Computed values

When Hf₄Rh₃Ru (space group I4/mmm) is calculated with r²SCAN, the bulk modulus K is 192 GPa.

We ran r2SCAN+rVV10 on Bi2Hg4TaO2F8 (space group Pc) and found that its density ρ is 9.19 g cm⁻³, its E_compound − E_competing phases is 95 meV per atom, its cohesive energy Ec is 3.82 eV/atom and its D(EF) is 0.09 per eV per atom.

When Bi₃InS₆ (space group R3m) is calculated with r2SCAN+rVV10, the density ρ is 6.16 g cm⁻³, the E_compound − E_competing phases is 42 meV per atom and the cohesive energy Ec is 3.35 eV/atom.

When Ba₂LiN₄Re (space group P2₁/m) is calculated with r²SCAN, the energy separation between the two highest valence bands is 0.00 eV.

When a random alloy of Pb0.109Mg0.891S (space group Fm-3m) is calculated with r2SCAN+rVV10, the average lead–sulfur nearest-neighbour (NN) separation is 2.82 Å and the average magnesium–sulfur nearest-neighbour (NN) separation is 2.63 Å.

When Ge₃N (space group Cmmm) is calculated with optPBE-vdW, the volume per atom is 36.4 Å^3/atom.

When AsGa₃NSb (space group Cc) is calculated with GGA-PBEsol, the average distance d_avg from As to the 4 nearest atoms is 2.455 Å and the average distance d_avg from Sb to the 4 nearest atoms is 2.603 Å.

When a (100)-oriented surface of Bi₂Cu₂O₂SeTe (space group P4mm) (top layer BiCuOSe, then BiCuOTe, from the bulk band edges) is calculated with r²SCAN, the surface electron affinity is 3.86 eV.

We ran r2SCAN+rVV10 and r2SCAN on AgP₂S₆Y (space group P3̄1c) and found that its strongest IR peak position is 565 1/cm, its integrated IR intensity (strongest peak) is 1790 km/mol, its IR intensity summed over all modes is 3397 km/mol and its highest longitudinal-optic (LO) polar mode frequency is 601 1/cm.

We ran r2SCAN with HSE06 band edges on a vacant vanadium site in BaH₂O₁₀V₂Zn₃ (space group R3̄m) (in the growth regime where the defect forms most readily) (remark: By its imaginary polar vibration the perfect crystal would distort at 0 K, and these numbers are for the undistorted form) and found that its formation energy at the VBM for charge state +2 is 1.76 eV, its formation energy at the VBM for charge state +1 is 3.62 eV, its formation energy at the VBM for charge state 0 is 6.16 eV, its formation energy at the VBM for charge state -2 is 10.35 eV and its formation energy at the VBM for charge state -4 is 17.14 eV.

We ran r²SCAN on RhSi₃V₁₂ (space group Pmmm) and found that its G is 103 GPa, its Young's modulus (Y) is 265 GPa, its Poisson ratio (ν) is 0.29, its density ρ is 6.42 g cm⁻³, its incompressibility K is 214 GPa and its elastic anisotropy (universal index) is 0.03.

We ran r2SCAN with HSE06 band edges on O incorporated on the P sublattice in CdGe₂P₄Zn (space group I4̄) and found that its E(+/0) - E_VBM is 0.91 eV, its E_CBM - E(+/0) is 0.93 eV, its E(0/−) - E_VBM is 0.93 eV and its E_CBM - E(0/−) is 0.92 eV.

When AlTc deposited on a-Al₂O₃ is calculated with r2SCAN with HSE06 band edges (remark: a learned potential made the glass; doubtful), the hole injection barrier is 4.41 eV.

We ran r²SCAN on GaNi₄Zn₃ (space group Pmma) and found that its partial DOS of Ni 3d states at EF per eV and Ni atom is 0.41, its partial DOS of Zn 3d states at EF per eV and Zn atom is 0.011, its partial DOS of Ga 4s states at EF per eV and Ga atom is 0.038 and its partial DOS of Ga 4p states at EF per eV and Ga atom is 0.31.

When Ga₂SbSc₅ (space group I4/mcm) is calculated with r²SCAN, the μ_Sb is -0.04 μ_B.

We ran r2SCAN+U on F₆Fr₂Mo (space group I4/mmm) and found that its electron effective mass for density of states calculations is 7.8 m_0, its effective density of states for electrons at room temperature is 5.5e+20 per cm³, its CB1–CB2 separation within the CBM spin channel is 2.73 eV, its absolute energy difference between the majority- and minority-spin conduction band edges is 1.07 eV, its m*_DOS,h is 25 m_0 and its Nv at room temperature is 3.2e+21 per cm³.

When HfTiCoIr (space group F-43m) is calculated with r²SCAN, the minimum Hf–Co interatomic distance is 2.73 Å, the minimum Ti–Co interatomic distance is 2.73 Å and the minimum Ti–Ir interatomic distance is 2.73 Å.

We ran DD-RSH-CAM on α-CO (space group P213) and found that its lowest photon energy hν with α ≥ 10 μm⁻¹ is 12.91 eV, its spectral reflectance at 589 nm is 1.548 %, its n(589 nm) is 1.284, its absorption index k at 589 nm is 0.000, its n(193 nm) is 1.316 and its absorption index k at 193 nm is 0.000. As measured, CO (P213) has a refractive index of 1.3 (film, at 632.8 nm, 20 K, laser interferometry).

We ran TASK on Al2Se5 (space group C2/m) and found that its effective mass of electrons is 0.39 m_0.

When Al₄GeIr (space group I4₁/amd) is calculated with PBEsol with spin–orbit coupling, the ħω_ph at 50% of cumulative ρ(77 K) is 12 meV.

We ran SevenNet-l3i5 (machine-learned potential) on AsPdY (space group Pnma) and found that its volume per atom is 19.5 Å^3/atom.

We ran r²SCAN on Mg₂Pd₈Pt₃ (space group P1̄) and found that its E_f is -0.33 eV/atom.

When Fm-3m TiC(100) on I41/amd ScVO4(110) is calculated with r2SCAN+rVV10, the shortest distance across the interface is 1.79 Å and the dipole potential step across the interface is -0.45 eV.

When cubic Laves phase LaRh₂ is calculated with r²SCAN, the plasma energy ħω_p is 3.7 eV, the vF,rms is 0.48 ×10⁶ m/s, the Allen–Dynes logarithmically averaged phonon energy is 12 meV, the Allen–Dynes root-mean-square phonon frequency ω2 is 14 meV, the λ⟨ω²⟩ is 61 meV² and the phonon energy at 50% of the integrated e-ph coupling strength λ is 13 meV.

We ran HSE on Mg₃Sc₄Se₈ (space group C2/m) and found that its calculated electronic band gap is 0.00 eV.

When As₂PtY₂ (space group P6₃mc) is calculated with r²SCAN, the volume per atom is 22.2 Å^3/atom.

When AsAuO₃ (space group C2/m) is calculated with HSE06 with spin–orbit coupling, the intrinsic carrier concentration ni at room temperature is 4.1e+16 per cm³, the intrinsic carrier concentration ni at T = 600 K is 2e+18 per cm³ and the intrinsic carrier concentration ni at T = 900 K is 9.6e+18 per cm³.

When FeRb₄S₄ (space group P4₂/nmc) is calculated with r2SCAN+rVV10, the average QTAIM charge of Rb is 0.80 e, the average QTAIM charge of Fe is 1.13 e and the average QTAIM charge of S is -1.09 e.

We ran r2SCAN+U on BaCrO₈P₂ (space group C2/m) (300 K) and found that its phonon thermal conductivity is 3.2 W/(m K), its lattice thermal conductivity κl in the absence of isotopic disorder is 3.2 W/(m K), its κph with boundary scattering for 100 nm grains is 2.6 W/(m K), its phonon thermal diffusivity Dph is 1.6 mm²/s, its isochoric heat capacity Cv is 2.08 MJ/(m³ K) and its anharmonic phonon line width in % of frequency (heat-capacity-weighted average) is 2.3.

When a (110)-oriented surface of Sc₅Si₂Te (space group I4/mcm) (top layer Sc₂Te₂, then 2 Sc and, on the other side, top layer 2 Sc, then Si) is calculated with r²SCAN, the avg. surface energy γs is 1.32 J/m² and the isotropic part of the mean tensile surface stress is 1.5 N/m.

When Be₂N₃Sb (space group Cmc2₁) (fixed Be₂PN₃ cell) is calculated with GW (G₀W₀@r2SCAN), the calculated min. direct gap is 4.111 eV.

We ran HSE on O on F's site next to a vacancy of Ca in CaF2 (space group Fm-3m) (remark: O_F–v_Ca can rearrange into a lower defect; the host may rearrange around O_F(+1); the host may rearrange around v_Ca(+1); a lower state of v_Ca(+1) may be missing) and found that its complex binding energy for O_F• + Va_Ca• ⇌ (O_F–Va_Ca)•• (energy cost of separating the pair) is 2.59 eV.